DFT results

Zr2CoPTe (space group P63/mmc)
functional: DFT (r2SCAN)
V/N: 18.7 Å³ per atom

Cs5Bi2 (space group Ibam)
functional: DFT (r2SCAN)
V/N: 56.5 Å³ per atom

Hf2TiSe3Te3 (space group P3m1), at 2 GPa
functional: rev-vdW-DF2
V/N: 25.6 Å³ per atom

NiRe2O8 (space group P-3m1), +3% biaxial strain in the (0001) plane
functional: SCAN+rVV10
V/N: 14.6 Å³ per atom

Hf6PtSn (space group P3)
functional: DFT (r2SCAN)
V/N: 20.4 Å³ per atom

La2Co4ZnGe3 (space group P-4m2)
functional: DFT-PBEsol
V/N: 16.3 Å³ per atom

Sc3HfN4 (space group Cmmm)
functional: DFT (r2SCAN)
V/N: 11.4 Å³ per atom

YAlGe2 (space group I4/mmm)
functional: DFT (r2SCAN)
V/N: 20.2 Å³ per atom

titanium digermanide (space group P6222)
functional: rSCAN
V/N: 15.7 Å³ per atom
observed: TiGe2 (Fddd): volume = 15.97 Å³/atom (diffraction)

Nb3CoNi2Si3 (space group P3m1)
functional: DFT-PBEsol
V/N: 14.8 Å³ per atom

Y6Cu6Te2Se (space group P-62m)
functional: DFT (r2SCAN)
V/N: 22.6 Å³ per atom

BaCaAg2S2F2 (space group P4mm)
functional: DFT-PBEsol
V/N: 18.3 Å³ per atom

TiMnAu4 (space group P4/mmm)
functional: DFT (r2SCAN)
V/N: 16.9 Å³ per atom

Sr2NiNbO6 (space group I4/m)
functional: r2SCAN+U
V/N: 12.1 Å³ per atom

C5H5Cl3Ti (space group P21/m), at 1.5 GPa
functional: PET-OMat-S+D3(BJ) (machine-learned potential)
V/N: 12.7 Å³ per atom
observed: C5H5Cl3Ti (P21/m) at ambient pressure: volume = 14.71 Å³/atom (296 K, diffraction)

Na4Sb3AsSe8 (space group R-3m)
functional: r2SCAN+rVV10
V/N: 24.7 Å³ per atom

FeIn2AlO6 (space group R3)
functional: r2SCAN+U
V/N: 10.8 Å³ per atom

Ag2Zn4AlSi (space group P-6m2)
functional: DFT (r2SCAN)
V/N: 16.5 Å³ per atom

PbMn2OsO8 (space group Cmmm)
functional: r2SCAN+U
V/N: 11.2 Å³ per atom

ZnY2ScN (space group P4/mmm)
functional: hybrid DFT (HSE06)
V/N: 20.1 Å³ per atom

RaMg2TeS2 (space group Immm)
functional: DFT (r2SCAN)
V/N: 27.3 Å³ per atom

MgLaRh4 (space group F-43m)
functional: DFT (r2SCAN)
V/N: 17.6 Å³ per atom

LaRuPO (space group P4/nmm)
functional: DFT (r2SCAN)
V/N: 17.4 Å³ per atom

AuAl3S5 (space group P3m1), no spin
functional: r2SCAN+rVV10
V/N: 19.0 Å³ per atom